Computed values

tetragonal TlCs₄Cl₅ [I4] by DFT-LDA (remark: without LO-TO splitting) => top optical phonon 144 cm⁻¹
In(TeO3)Cl [P21/c], at 600 K by r²SCAN+rVV10 => lattice thermal conductivity (c) 3.1 W/(m K)
tetragonal In₆Rh₄Y [I-42m] by r2SCAN meta-GGA => plasma frequency 2.73 eV, rms Fermi velocity 3.35 ×10⁵ m/s, resistivity times mean free path 24.4 ×10⁻¹⁶ Ω m², lowest plasma frequency 2.26 eV, highest plasma frequency 2.94 eV, resistivity times mean free path along best axis 21.7 ×10⁻¹⁶ Ω m²
trigonal AsSCl [P3m1] by rVV10 => volume 23.1 Å³ per atom
rhombohedral Mo₂Eu₂O₇ [R-3m] by r²SCAN+U => energy of formation -2.70 eV per atom
monoclinic AlGaCa₂Li₂N₄ [P2₁] by r²SCAN+rVV10 => bulk modulus 120 GPa
orthorhombic FeBr₂ [Ibam] by r²SCAN+U+rVV10 => electron mass (along c) 9.6 m_e, electron mass (along a) 23 m_e
cubic TiMg₆O₈ [Fm-3m] by a hybrid's calculation of manganese's light (HSE06 ΔSCF on r²SCAN+U's structure, scaled to measurement) => energy of Mn²⁺'s emission 1.7 eV
cubic CoNi₂Si [F-43m] by r2SCAN meta-GGA => bulk modulus 247 GPa
monoclinic AuAg₃Sb₄Te₄ [Pc], temperature: 600, bands: hse06, carriers: holes, doping: 19 by phonons at Γ and the response to a field (r²SCAN+rVV10) => static permittivity, as AMSET was given it 33.6, polar phonon's effective energy 12 meV
cubic ordered Ba₀.₅Sr₀.₅Mg [Fm-3m] by r2SCAN meta-GGA => reflectance (450 nm) 56 %, reflectance (550 nm) 56 %, reflectance (633 nm) 52 %, reflectance (650 nm) 50 %
Pnma CaTiO3(100) on F-43m LiAlGe(110) by r²SCAN+rVV10 => work of separation 1.21 J/m², shortest distance across 1.78 Å, interface dipole -0.138 eV
cubic ZnAu₂Sc [Fm-3m] by HSE06 hybrid DFT => volume 17.6 Å³ per atom
orthorhombic PdPt₄W [Pmmm] by HSE06 hybrid DFT => volume 15.1 Å³ per atom
hexagonal C₁₅H₁₅Hf [P6₃/m] by HSE06 hybrid DFT => sizes of the largest moments within atomic spheres (Hf) 0.34 μB
orthorhombic Hg₂CdSeTe₂(100) surface [Imm2], film 11.3 angstroms in thickness by HSE06 hybrid DFT => computed band gap 1.17 eV
monoclinic Np₂SrCsO₇ [C2/m] by r²SCAN+U => energy above hull 79 meV/atom, density 6.74 g/cm³
rhombohedral YSeF [R-3m] by r²SCAN+rVV10 => energy of formation -3.20 eV per atom
CsCl-type HgCa(110) surface, film 7.9 angstroms in thickness by rev-vdW-DF2 => work function 3.27 eV
ScCm2TaO7 [Imma] by HSE06 hybrid DFT => computed band gap 4.31 eV
P-3m1 PtSe2(0001) on R3m InSe(0001) by r²SCAN+rVV10 => shortest distance across 3.56 Å, interface dipole 0.0124 eV
Zr3Fe8Si [R3m] by r²SCAN with spin–orbit coupling => spin magnetisation 1.08 T
rhombohedral AuCa₂N [R3m] by r2SCAN meta-GGA (remark: has imaginary modes; without LO-TO splitting) => top optical phonon 402 cm⁻¹
tetragonal EuSb₂O₄I [P4/mmm] by r2SCAN meta-GGA => net moment 0.76 μB per atom
triclinic Na₄Si₂S₅ [P-1] by r²SCAN with spin–orbit coupling => r2SCAN gap with the coupling 3.67 eV
NaBr(100) (Fm-3m)/AgInSe₂(101) (I-42d) junction, coincidence cell 2 by r²SCAN+rVV10 => work of separation 0.196 J/m², shortest distance across 2.86 Å, interface dipole -0.833 eV
TiSnPtSe6 [P3m1], +1% uniaxial strain along [1-100] by DFT-LDA => volume 22.0 Å³ per atom
monoclinic FeMnSe₄ [P2/m] by r²SCAN+rVV10 => net moment 0.52 μB per atom
CdS/MgS₀.₃₇₅Se₀.₃₁₂₅Te₀.₃₁₂₅ heterostructure, strained to InP (001) by HSE06 with spin–orbit coupling => electron barrier from the first layer into the second 1.354 eV, hole barrier from the first layer into the second -0.483 eV, computed first layer's gap 2.092 eV, computed second layer's gap 2.963 eV
monoclinic CuRhTi [C2/c] by r2SCAN meta-GGA => wavelength (dip in reflectance) 390 nm, reflectance (dip in reflectance) 53 %
orthorhombic Mg₂OS [Pmmn], (001) plane strained biaxially by +1.6%, remaining dimensions unchanged by HSE06 hybrid DFT => computed smallest direct gap 4.215 eV
hafnon (HfSiO₄), Hᵢ-Y_Hf complex by HSE06 hybrid DFT => binding energy (positive if they attract) (Fermi level at the valence band's top) 0.23 eV, binding energy (positive if they attract) (Fermi level at mid-gap) 0.50 eV, binding energy (positive if they attract) (Fermi level at the conduction band's bottom) -0.26 eV, binding energy (positive if they attract) (between neutral defects) 6.29 eV